Formula, Space group, Theory, Bulk modulus B [GPa], experimental value
NaBH4, P42/nmc, AM05, 18, bulk modulus = 22.2 GPa (tetragonal)
Mo1 Nb3, "Fm-3m, #225", r²SCAN, 197, "Nb0.75Mo0.25 (alloy, Im-3m): bulk modulus = 188.8 GPa (298 K, ultrasonic pulse superposition)"